{"formula": "Cs2SiF6", "sg": "Fm-3m, No. 225", "case": "-1% biaxial strain in the (111) plane", "xc": "GW (G₀W₀@PBEsol)", "calculated bandgap energy [eV]": 10.7}
{"formula": "Al7P4Sb2As", "sg": "P1, No. 1", "xc": "PBEsol", "remark": "doubtful", "effective mass of electrons [m_0]": 0.31}
{"formula": "WMoSeS3", "sg": "P3m1", "xc": "r2SCAN+rVV10 and r2SCAN", "piezoelectric stress coefficient e_33 maximized over crystal orientation [C/m²]": 0.00, "max. longitudinal piezo coefficient d [pC/N]": 0.1, "largest shear piezoelectric modulus d [pC/N]": 0.1, "magnitude of the hydrostatic piezoelectric coefficient d_h [pC/N]": 0.1, "largest longitudinal open-circuit electric field per unit uniaxial stress [mV m/N]": 1.5, "max. thickness-mode k² [%]": 0.0}
{"formula": "La2RhAu3Sn4", "sg": "P-4m2, No. 115", "case": "119Sn nuclear gamma resonance (NGR) spectrum", "xc": "r²SCAN", "mean isomer shift δ with respect to CaSnO3 or SnO2 [mm/s]": 1.85}
{"formula": "Tl3Bi3NpS8", "sg": "R-3m", "xc": "r2SCAN+rVV10", "electron density-of-states effective mass [m_0]": 0.22, "conduction-band effective DOS at 300 K [cm^-3]": 2.6e+18, "energy separation to the next conduction band of the same spin [eV]": 0.36, "hole eff. mass [m_0]": 0.48, "m_dh* [m_0]": 0.44, "N_v at 300 K [cm^-3]": 7.2e+18}
{"formula": "ThAsN", "sg": "P21/m, No. 11", "xc": "r²SCAN", "net spin moment [μ_B/atom]": 0.0}
{"formula": "Hf4ZrC2N3", "sg": "I4mm, No. 107", "case": "neutral vacancy on the Zr sublattice, 50-atom cell, from the pure elements", "xc": "HSE06", "remark": "doubtful: it includes the strain energy of another functional's geometry", "defect formation energy [eV]": 6.8}
{"formula": "Ruddlesden-Popper Ba2ZrO4", "sg": "I4/mmm", "case": "+3% uniaxial strain along [001]", "xc": "OFR2", "volume [Å³/atom]": 17, "measured": "unstrained Ba2ZrO4 (I4/mmm): volume 17.16 Å³/atom (diffraction)"}
{"formula": "ScCrO3", "sg": "Pnma, No. 62", "xc": "r2SCAN+U", "Cr quadrupolar coupling magnitude [MHz]": 7.03, "highest ν_NQR(Cr) [MHz]": 3.79}
{"formula": "Ba2ZnMoO6", "sg": "Fm-3m", "xc": "HSE06", "calculated minimum direct band gap [eV]": 3.67}
{"formula": "ZrPd12Al3", "sg": "P4/mmm", "xc": "r²SCAN", "EFG tensor eigenvalue V_zz for Zr [×10²¹ V/m²]": -0.12, "quadrupole asymmetry parameter for zirconium": 0.00, "Zr quadrupolar coupling magnitude [MHz]": 0.492, "highest ν_NQR(Zr) [MHz]": 0.147}
{"formula": "Pmc21 AlInN2(010) [wurtzite (10-10)] on P63mc ZnO(10-10)", "xc": "r2SCAN+rVV10 with HSE06 band edges", "valence band offset ΔE_v (positive if lower in ZnO) [eV]": 0.705, "conduction band offset ΔE_c (positive if lower in ZnO) [eV]": 0.698}